{"compound": "LaSbAs", "space_group": "Cmce, orthorhombic", "method": "a learned potential, on a structure that the potential relaxed and DFT didn't", "MLIP-relaxed volume (no DFT relaxation) [Å³/atom]": 26.98, "formation energy from a machine-learning potential on its own relaxed structure without DFT relaxation [eV atom⁻¹]": -1.145, "MLIP energy above competing phases (MLIP-relaxed structure, no DFT relaxation) [meV/atom]": 28}
{"compound": "BeP2O6", "space_group": "Pc, monoclinic", "method": "a learned potential, on a structure that the potential relaxed and DFT didn't", "MLIP-relaxed volume (no DFT relaxation) [Å³/atom]": 13.49, "formation energy from a machine-learning potential on its own relaxed structure without DFT relaxation [eV atom⁻¹]": -2.625, "MLIP energy above competing phases (MLIP-relaxed structure, no DFT relaxation) [meV/atom]": 22, "measured": "BeP2O6 (P21/c): volume 11.51 Å³/atom (diffraction)"}